PBE run on PuPdB2 (Pnma) finished: maximum local magnetic moment = 4.68 μB, spontaneous magnetization = 1.22 T, abs((N_↑ − N_↓)/(N_↑ + N_↓)) at E_F = 72 %, energetic preference for ferromagnetism over the lowest-lying alternative ordering = 54.5 meV per magnetic atom
r2SCAN run on Pt₃Eu₂Li (R-3m) finished: maximum local magnetic moment = 6.81 μB, spontaneous magnetization = 1.44 T, abs((N_↑ − N_↓)/(N_↑ + N_↓)) at E_F = 29 %, energetic preference for ferromagnetism over the lowest-lying alternative ordering = 23 meV per magnetic atom
r²SCAN+U run on Na2VF4 (Pbam) finished: maximum local magnetic moment = 2.25 μB, spontaneous magnetization = 0.00 T, energetic preference for ferromagnetism over the lowest-lying alternative ordering = -12 meV per magnetic atom
r2SCAN run on Mn₂NF (Cm) finished: maximum local magnetic moment = 3.84 μB, spontaneous magnetization = 0.00 T, abs((N_↑ − N_↓)/(N_↑ + N_↓)) at E_F = 0.0 %, energetic preference for ferromagnetism over the lowest-lying alternative ordering = -423.2 meV per magnetic atom
r2SCAN run on Tc₄Fe₃CaO₁₂ (Im-3) finished: maximum local magnetic moment = 3.33 μB, spontaneous magnetization = 0.00 T, energetic preference for ferromagnetism over the lowest-lying alternative ordering = -167 meV per magnetic atom
r2SCAN run on MoScO₃ (R-3) finished: maximum local magnetic moment = 1.49 μB, spontaneous magnetization = 0.00 T, energetic preference for ferromagnetism over the lowest-lying alternative ordering = -444 meV per magnetic atom
r²SCAN+U run on V₄Zr₅MgF₃₀ (R-3) (remark: the magnetic order is undecided) finished: maximum local magnetic moment = 2.26 μB, spontaneous magnetization = 0.00 T, energetic preference for ferromagnetism over the lowest-lying alternative ordering = -2.1 meV per magnetic atom
r²SCAN+U run on Pb2VTcO6 (P4/mbm) finished: maximum local magnetic moment = 1.39 μB, spontaneous magnetization = 0.00 T, energetic preference for ferromagnetism over the lowest-lying alternative ordering = -188 meV per magnetic atom
PBE run on CoUC₂ (P4/nmm) finished: maximum local magnetic moment = 0.42 μB, spontaneous magnetization = 0.00 T, abs((N_↑ − N_↓)/(N_↑ + N_↓)) at E_F = 0.0 %, energetic preference for ferromagnetism over the lowest-lying alternative ordering = -3 meV per magnetic atom
r2SCAN run on BaMn2Bi2 (I4/mmm) finished: maximum local magnetic moment = 4.28 μB, spontaneous magnetization = 0.00 T, energetic preference for ferromagnetism over the lowest-lying alternative ordering = -256 meV per magnetic atom [expt.: ordered moment = 3.83 μB (ThCr2Si2-type, single crystal, for Mn, 4 K, single-crystal neutron diffraction)]
r2SCAN run on BiMn₂Sb (P6₃/mmc) finished: maximum local magnetic moment = 4.15 μB, abs((N_↑ − N_↓)/(N_↑ + N_↓)) at E_F = 55 %, energetic preference for ferromagnetism over the lowest-lying alternative ordering = 57 meV per magnetic atom
r²SCAN+rVV10 run on CrCs₂Cl₆ (I4/mmm) (remark: the magnetic order is undecided) finished: maximum local magnetic moment = 1.96 μB, spontaneous magnetization = 0.00 T, energetic preference for ferromagnetism over the lowest-lying alternative ordering = -1 meV per magnetic atom
r²SCAN+U run on Mn₃Cd₂O₈ (C2/m) (remark: the magnetic order is undecided) finished: maximum local magnetic moment = 2.67 μB, spontaneous magnetization = 0.72 T, energetic preference for ferromagnetism over the lowest-lying alternative ordering = 0.0 meV per magnetic atom
r2SCAN run on Fe₂La₂Si₂C (C2/m) finished: maximum local magnetic moment = 1.68 μB, spontaneous magnetization = 0.00 T, abs((N_↑ − N_↓)/(N_↑ + N_↓)) at E_F = 0.0 %, energetic preference for ferromagnetism over the lowest-lying alternative ordering = -81 meV per magnetic atom
r²SCAN+U run on RhFeO₄ (Cmmm) finished: maximum local magnetic moment = 3.87 μB, spontaneous magnetization = 0.00 T, abs((N_↑ − N_↓)/(N_↑ + N_↓)) at E_F = 0.0 %, energetic preference for ferromagnetism over the lowest-lying alternative ordering = -18 meV per magnetic atom
r2SCAN run on SrRuO3 (Imma) finished: maximum local magnetic moment = 1.12 μB, spontaneous magnetization = 0.38 T, abs((N_↑ − N_↓)/(N_↑ + N_↓)) at E_F = 100 %, energetic preference for ferromagnetism over the lowest-lying alternative ordering = 81 meV per magnetic atom [expt.: SrRuO3 (Pnma): saturation magnetisation = 0.2 T; SrRuO3 (perovskite, Pnma): ordered moment = 1.4 μB (for Ru, neutron diffraction)]
PBE run on AlZnGd₃ (P4₂nm) finished: maximum local magnetic moment = 7.38 μB, spontaneous magnetization = 2.09 T, abs((N_↑ − N_↓)/(N_↑ + N_↓)) at E_F = 10 %, energetic preference for ferromagnetism over the lowest-lying alternative ordering = 23 meV per magnetic atom
r2SCAN run on ZrMn6Sn2Ge2As2 (P6/mmm) finished: maximum local magnetic moment = 3.29 μB, spontaneous magnetization = 0.00 T, abs((N_↑ − N_↓)/(N_↑ + N_↓)) at E_F = 0.0 %, energetic preference for ferromagnetism over the lowest-lying alternative ordering = -28 meV per magnetic atom
r2SCAN run on Sn₄PtIrEu₂ (Amm2) finished: maximum local magnetic moment = 6.81 μB, spontaneous magnetization = 0.00 T, abs((N_↑ − N_↓)/(N_↑ + N_↓)) at E_F = 0.0 %, energetic preference for ferromagnetism over the lowest-lying alternative ordering = -3 meV per magnetic atom
r2SCAN run on Ru₃Mn₃SiAs₂ (P-62m) finished: maximum local magnetic moment = 3.85 μB, spontaneous magnetization = 1.19 T, abs((N_↑ − N_↓)/(N_↑ + N_↓)) at E_F = 9 %, energetic preference for ferromagnetism over the lowest-lying alternative ordering = 54 meV per magnetic atom
r2SCAN run on OsUKO₆ (P4/nmm) finished: maximum local magnetic moment = 1.12 μB, spontaneous magnetization = 0.00 T, energetic preference for ferromagnetism over the lowest-lying alternative ordering = -109.6 meV per magnetic atom
r2SCAN run on IrAu₄O₄ (C2/m) finished: maximum local magnetic moment = 0.77 μB, spontaneous magnetization = 0.00 T, abs((N_↑ − N_↓)/(N_↑ + N_↓)) at E_F = 0.0 %
PBE run on RhMnTe (F-43m) finished: maximum local magnetic moment = 3.79 μB, spontaneous magnetization = 0.80 T, abs((N_↑ − N_↓)/(N_↑ + N_↓)) at E_F = 86 %, energetic preference for ferromagnetism over the lowest-lying alternative ordering = 97 meV per magnetic atom
r2SCAN run on AlLa₂Ge₂ (Immm) finished: maximum local magnetic moment = 0.11 μB, spontaneous magnetization = 0.06 T, abs((N_↑ − N_↓)/(N_↑ + N_↓)) at E_F = 13 %, energetic preference for ferromagnetism over the lowest-lying alternative ordering = 10 meV per magnetic atom